orthorhombic Bi$_{2}$OSF$_{2}$ (space group Pmc2$_{1}$) / HSE06 / calculated lowest direct bandgap 3.38 eV / calculated fundamental gap including spin–orbit effects 2.83 eV / calculated direct gap E$_{g}$,dir with spin-orbit coupling included 2.89 eV
6H-ZnS (space group P63mc), S vacancy, site 2b at 1/3 2/3 0.29 / r²SCAN with HSE06 band edges / zero-phonon transition energy for hole capture by the q = +1 defect 2.04 eV / E$_{rel}$ (h⁺ capture at q = +1) 1.14 eV / average phonon energy ⟨ħω⟩ for hole trapping at a defect of charge +1 18 meV / lower-bound Huang-Rhys factor for capture of a hole by the defect with charge +1 64.6 / classical nonradiative hole-trapping barrier (defect charge +1 before capture) 0.18 eV / E$_{em}$ (radiative h⁺ capture, initial charge +1) 0.90 eV
monoclinic BaAl$_{2}$Ge$_{2}$O$_{8}$ (space group C2/c) / r²SCAN / vibrational frequency with the highest IR intensity 832 cm-1 / intensity of the strongest IR band 1389 km/mol / total infrared intensity 7625 km/mol / highest longitudinal-optic (LO) polar mode frequency 1004 cm-1
triclinic C$_{8}$H$_{8}$Br$_{2}$CdN$_{2}$S$_{2}$ (space group P$\bar{1}$) / r²SCAN+rVV10 / bulk modulus 14 GPa
ZrTe4 (space group P4/mcc) / r²SCAN+rVV10 / mean net atomic charge of Zr from Bader analysis 1.67 e / mean net atomic charge of Te from Bader analysis -0.42 e
Eu3Ga5 (space group Cmcm) / r²SCAN / elastic modulus c$_{44}$ 28.4 GPa / elastic modulus c$_{55}$ 51.7 GPa / elastic modulus c$_{66}$ 38.2 GPa
I$\bar{4}$2d CuAlSe$_{2}$(110) with a Fm$\bar{3}$m NbN(100) overlayer / r²SCAN+rVV10 (remark: this method failed a lab check: work of separation) / work per unit area to separate the interface into two free surfaces 0.98 J/m2
Fe2ErGe2 (space group No. 139) / r²SCAN / main component V$_{zz}$ of the EFG tensor at Fe -0.07 ×10²¹ V/m² / EFG asymmetry parameter η at the Fe site 0.00 / main component V$_{zz}$ of the EFG tensor at Ge 6.14 ×10²¹ V/m² / EFG asymmetry parameter η at the Ge site 0.00 / modulus of the germanium nuclear quadrupole coupling e²Qq/h 29.1 MHz / highest nuclear quadrupole resonance frequency of germanium 4.85 MHz
AgSbS (space group Pnma) / r²SCAN with spin–orbit coupling (remark: The undoped crystal's own electrons and holes change the coefficient by 10 μV/K or more up to 10¹⁸ per cm³ at 300 K, up to 10¹⁹ at 600 K and up to 10²⁰ at 900 K, and the second set's often at heavier doping and lower temperature too. Those values, of which some even have their sign reversed, hang on the gap, and on giving electrons and holes the same relaxation time. r2SCAN usually makes a gap too narrow) / c-axis electrical conductivity per relaxation time σ/τ of the undoped material at 300 K 0.010 ×10¹⁸ per Ω m s / c-axis electrical conductivity per relaxation time σ/τ of the undoped material at 600 K 0.33 ×10¹⁸ per Ω m s / c-axis electrical conductivity per relaxation time σ/τ of the undoped material at 900 K 1.4 ×10¹⁸ per Ω m s
Fd$\bar{3}$m La$_{2}$Hf$_{2}$O$_{7}$(110) with a F$\bar{4}$3m ZnTe(110) overlayer / r²SCAN+rVV10 / work per unit area to separate the interface into two free surfaces 0.471 J/m2 / shortest interatomic distance across the interface 1.92 Å / interface dipole 1.13 eV
Mg14FeGa (space group Amm2) / r²SCAN / Mg–Fe nearest-neighbor distance 2.89 Å / Mg–Ga nearest-neighbor distance 2.92 Å / Mg–Mg nearest-neighbor distance 3.03 Å
4H-SnS2 (space group P63mc), -3.6% uniaxial strain along [11-20], other dimensions held / TASK / calculated min. direct gap 2.374 eV; vs experiment: unstrained SnS2 (P-3m1): smallest direct gap 2.88 eV (optical measurement)
DyVO4 (space group I41/amd) / r²SCAN / square root of the per-axis mean-square displacement (MSD) of Dy at 0 K 0.030 Å / square root of the per-axis mean-square displacement (MSD) of V at 0 K 0.036 Å / square root of the per-axis mean-square displacement (MSD) of O at 0 K 0.060 Å
InZnLaTe3 (space group No. 63) / r²SCAN with spin–orbit coupling / VB spin splitting 0.00 meV / valence-band spin-splitting coefficient α 0.00 eV Å / conduction band spin-splitting energy 0.00 meV / spin-splitting parameter α of the conduction band 0.00 eV Å
Ca2PtPuO6 (space group C2/m) / r²SCAN shifted to the HSE06 gap / calculated blueshift of the absorption onset from the bandgap 0.12 eV / direct optical absorption onset E$_{onset}$ at 10 μm⁻¹ 1.76 eV / absorption coefficient at 589 nm from direct transitions 16 per μm / photovoltaic efficiency limit of a 0.5 μm film from direct optical transitions 26.4 %
YPO4 (space group P21/c) / r²SCAN / r²SCAN bandgap excluding SOC 6.40 eV; vs experiment: YPO4 (I41/amd): optical gap 8.55 eV (powder, 7 K, exciton peak in VUV luminescence excitation spectrum)
Ca3PtZn8 (space group R-3m) / r²SCAN / Zn–Zn nearest-neighbor distance 2.61 Å / Pt–Zn nearest-neighbor distance 2.68 Å / Ca–Zn nearest-neighbor distance 3.11 Å
TaNbGe4 (space group C2/m) / r²SCAN / mean interband ε″ (800–2500 nm) 24
hexagonal BaZnBO$_{3}$F (space group P$\bar{6}$), (11$\bar{2}$0) in-plane biaxial strain of +3% / r²SCAN / lattice parameter c 4.423 Å / density 4.726 g/cm^3 / average distance from each atom to its closest neighbor 1.785 Å / shortest bond length from B to its first coordination sphere 1.378 Å / longest B–X distance (X = first-shell neighbor) 1.381 Å / out-of-plane strain normal to (11$\bar{2}$0) -2.493 %; vs experiment: unstrained BaZnBO3F (P-6): a = 5.066, c = 4.28 Å (diffraction)
cubic Ra$_{2}$MgRuO$_{6}$ (space group Fm$\bar{3}$m) / r²SCAN / ε$_{2}$ at 3 eV excluding the intraband (Drude) term 5.9 / ε$_{2}$ at 5 eV excluding the intraband (Drude) term 1.8
tetragonal CaCl$_{2}$ (space group P4$_{2}$/mnm) / r²SCAN+rVV10 shifted to the HSE06 gap / refractive index at 589 nm (E ⊥ c) 1.66 / real part of the refractive index for E ∥ c at 589 nm 1.68; vs experiment: CaCl2 (hydrophilite, Pnnm): refractive index 1.605 (at 589 nm)
orthorhombic La$_{3}$Fe$_{2}$Si$_{7}$ (space group Cmmm) / r²SCAN / maximum sphere-projected spin moment 1.56 μ_B
P4$_{2}$/mnm Bi$_{2}$MgO$_{6}$(110) with a Fd$\bar{3}$m Ge(110) overlayer / r²SCAN+rVV10 / work per unit area to separate the interface into two free surfaces 2.67 J/m2 / shortest interatomic distance across the interface 1.70 Å / interface dipole -2.49 eV
trigonal KIrS$_{2}$ (space group P$\bar{3}$m1) / LDA / direction-averaged hole mass m$_{h}$ (harmonic mean) 0.873 mₑ / isotropic shear modulus μ (Hill approximation) 44.65 GPa / Young's modulus E in the Hill approximation 113.9 GPa / C$_{11}$ 175.1 GPa / C$_{12}$ 65.29 GPa
orthorhombic LuIn$_{2}$Ga$_{2}$N$_{5}$ (space group Immm) / PBEsol / calculated min. direct gap 0.713 eV
F-43m GaAs(110) on Cc Cu2GeSe3(010) / r²SCAN+rVV10 / work per unit area to separate the interface into two free surfaces 1.43 J/m2 / shortest interatomic distance across the interface 2.33 Å / interface dipole -0.399 eV
orthorhombic Nb$_{12}$Ge$_{3}$As (space group Pmmm) / r²SCAN / Re(ε) at 633 nm 2.2 / absorptive part ε$_{2}$ of the complex permittivity for 633 nm light 27
orthorhombic RuPd$_{3}$As$_{2}$ (space group Ibam) / r²SCAN / bulk modulus 147 GPa
AuBe5-type ZrNi$_{5}$ (space group F$\bar{4}$3m) / r²SCAN / volume per atom 12.2 Å³ per atom
orthorhombic PdGeS (space group Pca2$_{1}$), (010) in-plane biaxial strain of +0.75% / PET-MAD-S 1.6 (machine-learned potential) / energy relative to the unstrained structure 1.446 meV/atom / average in-plane stress (σ$_{xx}$ + σ$_{yy}$)/2 (tensile > 0) 1.732 GPa
tetragonal Ti$_{3}$MnCo$_{2}$ (space group P4/mmm) / r²SCAN / shear elastic modulus 86.0 GPa / elastic modulus 221 GPa / Poisson's ratio (μ) 0.28 / density 6.66 g/cm^3 / bulk modulus 169 GPa / Ranganathan–Ostoja-Starzewski anisotropy index 0.19
monoclinic FeV$_{2}$O$_{6}$ (space group C2/m) / r²SCAN+U shifted to the HSE06 gap / real part of the refractive index for E ∥ c at 589 nm 2.50 / b-axis refractive index at 589 nm 2.57 / refractive index n at 589 nm for polarisation normal to (100) 2.84